formula; space group; case; observed; method; remark; result
NaYCu2P2; P-3m1; -; -; DFT-r2SCAN; -; "reflectivity at 450 nm 32 %; reflectivity at 550 nm 46 %; reflectivity at 633 nm 45 %; reflectivity at 650 nm 44 %"
YTiPt2; P4/mmm; -; -; SCAN+rVV10; -; atomic volume 17.9 A^3/atom
Sc2ZrO; Cmmm, No. 65; -; -; DFT-r2SCAN; -; "EFG Vzz (Sc) 2.97 ×10²¹ V/m²; Sc quadrupolar asymmetry parameter ηQ 0.91; modulus of the scandium nuclear quadrupole coupling e²Qq/h 15.8 MHz; highest pure quadrupole resonance frequency of scandium 3.08 MHz; EFG Vzz (O) 4.08 ×10²¹ V/m²; O quadrupolar asymmetry parameter ηQ 0.56"
ScBiO3; P-3m1, No. 164; -; -; DFT-r2SCAN; -; "density ρ 7.558 g/cm^3; average nearest-neighbor distance 2.232 Å; unit-cell edge length a 3.591 Å; c-axis length 11.88 Å; mean bond length between the Sc site and its 4 nearest neighbours 2.122 Å"
KTlH2Cl4; I422, No. 97; -; -; DFT-r2SCAN; -; "effective mass of holes in the a–b plane 0.98 mₑ; c-axis hole mass mh,c 0.59 mₑ"
MgMnF6; R-3, No. 148; gap: HSE06, wavelength: 226, period: 91, width: 27, height: 137; -; r²SCAN+U with the gap of HSE06, with independent particles; -; "226 nm refractive index (RI) of the film 1.95; extinction coefficient k of the film at 226 nm 0.08"
CsRbIn2Cl4; P2/m, No. 10; -; -; r²SCAN+rVV10; -; atomic volume 34.9 A^3/atom
CaAgGa3; I-4m2, No. 119; -; -; WC; -; mean density of states in a window of roughly ±0.2 eV centred on EF 0.341 states/eV per atom
Pnma SrCO3(001) on Fd-3m ZnGa2O4(111); -; -; -; r²SCAN+rVV10 with HSE06 band edges; -; "valence band step from ZnGa2O4 to SrCO3 -0.978 eV; conduction band step from ZnGa2O4 to SrCO3 1.01 eV"
Zn6Ga10Ge9N26; P3, No. 143; -; -; DFT-r2SCAN; -; "density ρ 5.97 g/cm^3; energy relative to competing phases 33 meV/atom; cohesion energy 4.26 eV per atom"
B4C(010) on a CeO2(111) substrate; -; -; -; r²SCAN+rVV10; -; "work per unit area to separate the interface into two free surfaces 2.75 J/m^2; shortest interfacial contact distance 1.40 Å; dipole-induced potential shift at the interface 0.401 eV"
Ba3Ga4Si2; C2/m; -; -; DFT-r2SCAN; -; "superconducting energy gap 0.40 meV; relative spread of the superconducting gap 31 %; λL 100 nm; superconducting coherence length 110 nm; phonon-enhanced Sommerfeld coefficient 16 mJ/(K² mol of formula units); total DOS at the Fermi level (both spins) 0.46 per eV per atom"
thoreaulite (SnTa2O6); -; Zr substituting for Ta (Zr_Ta); -; the study of a defect (r²SCAN, against HSE06's band edges, with one trapped carrier's self-interaction removed); -; defect formation energy at mid-gap under the most favorable growth conditions 0.32 eV
HgGaSe2; R-3m, No. 166; -; -; DFT-r2SCAN; -; "mean density of states in a window of roughly ±0.2 eV centred on EF 0.195 states/eV per atom; mean magnitude of the group velocity on the Fermi surface 11.17 10⁵ m/s"
IrGe4; C2/c, No. 15; neutral vacant Ir site (Va_Ir), supercell of 30 atoms; -; DFT-HSE06; doubtful: the cells may differ in a second way, such as a distortion that only some of them made, so their differences needn't come from the stated change; mean density of states in a window of roughly ±0.4 eV centred on EF 0.241 states/eV per atom
Nb9MoO25(001); C2, No. 5; outermost layer half a layer of O, subsurface Nb, O, half a layer of O and Nb; -; r²SCAN+U; -; electron work function 3.31 eV
HfTeSe(100); C2/m, No. 12; outermost layer Te, subsurface Se; -; r²SCAN+rVV10; -; "E_cleav 19.7 meV/Å²; isotropic surface stress f (tensile positive) 0.0 N/m"
CuAs2O4 (copper(II) metaarsenite); P42/mbc, No. 135; -; a = 8.57 Å (trippkeite, X-ray powder diffraction); revTPSS; -; "unit-cell edge length a 8.770 Å; c-axis length 5.558 Å"
In3AlN4; Cm, No. 8; -; -; G0W0 with the Wannier-Mott model (from r²SCAN); with the binding by the Wannier-Mott model; "theoretical G0W0+BSE optical gap 1.50 eV; energy of the lowest-lying direct excitonic state at the G₀W₀+BSE level 1.50 eV"
Ir8Cu; I4/mmm, No. 139; -; -; DFT-r2SCAN; -; "N(EF) including spin-orbit coupling 1.04 per eV per atom; cohesive energy with SOC 6.04 eV per atom"
AgGaSiS4; I-4, No. 82; Sr substituting for Ag (Sr_Ag), at the chemical potential limit most favorable to the defect; -; r²SCAN with HSE06 band edges; further charges may be stable; formation energy with the Fermi level at midgap 1.62 eV
YCuMg14O16; P4/mmm; -; -; r²SCAN shifted to the HSE06 gap; -; "theoretical absorption onset relative to the band gap 1.87 eV; absorption threshold for vertical transitions at α = 10 μm⁻¹ 6.77 eV; α_direct at λ = 589 nm 0.00 per μm; ideal solar cell efficiency η (thickness L = 0.5 μm, direct absorption) 0.3 %"
In0.375Ga0.625P/Ge heterostructure, (110) orientation, at the in-plane lattice constant of Ge; -; -; -; HSE06 with spin–orbit coupling; -; "valence band step from Ge to In0.375Ga0.625P -0.976 eV; theoretical band gap Eg of In0.375Ga0.625P 1.941 eV; theoretical band gap Eg of Ge 0.716 eV"
Co3V2O8 (cobalt(II) orthovanadate); Cmc21, No. 36; at a temperature of 300 K; -; r²SCAN+U; -; "median mean free path of heat-carrying phonons 50 nm; median vg of heat-carrying phonons 3.4 km/s; median phonon lifetime (heat-carrying modes) 14 ps"
kappa-Co3AlC(111); Pm-3m, No. 221; outermost layer Co3Al, subsurface C; -; DFT-r2SCAN; -; electron work function 4.64 eV
BaSrMo2O8; I-4m2, No. 119; -; -; PET-MAD-S 1.6 (machine-learned potential); -; "Hill-averaged shear modulus GH 22.31 GPa; Hill-averaged Young's modulus 59.70 GPa; elastic tensor component C11 113.2 GPa; elastic tensor component C12 26.20 GPa; elastic tensor component C13 34.12 GPa; elastic tensor component C33 142.9 GPa"
WCrMnGa; F-43m, No. 216; -; -; DFT-r2SCAN; -; "ε2^inter(3 eV) 37; ε2^inter(5 eV) 12"
CrPt2Cu; P4/mmm, No. 123; -; -; DFT-r2SCAN; -; "ε2^inter(0.5 eV) 59; ε2^inter(0.75 eV) 51; ε2^inter(1 eV) 45; ε2^inter(1.25 eV) 29; ε2^inter(1.5 eV) 31; ε2^inter(2 eV) 29"
CsTbCdSe3; Cmcm, No. 63; -; a = 4.261, b = 15.832, c = 11.11 Å (153 K, diffraction, on the paper's own axes); DFT-PBEsol; -; "unit-cell edge length a 4.228 Å; cell length b 15.854 Å; c-axis length 10.988 Å"
NaBa3Sm3Si6O20; Ama2, No. 40; -; -; DFT-r2SCAN; -; "EFG Vzz (Na) -0.76 ×10²¹ V/m²; Na quadrupolar asymmetry parameter ηQ 0.65; modulus of the sodium nuclear quadrupole coupling e²Qq/h 1.92 MHz; highest pure quadrupole resonance frequency of sodium 1.02 MHz"
Na2Pd3O4; Immm, No. 71; -; -; DFT-r2SCAN; -; electron effective mass m* 2.10 mₑ
Au9ZnGa2; P4/mmm, No. 123; -; -; mTASK; -; "R(589 nm) 71.16 %; real refractive index (589 nm) 1.345; extinction coefficient k at 589 nm 3.628; real refractive index (193 nm) 1.514; extinction coefficient k at 193 nm 1.591"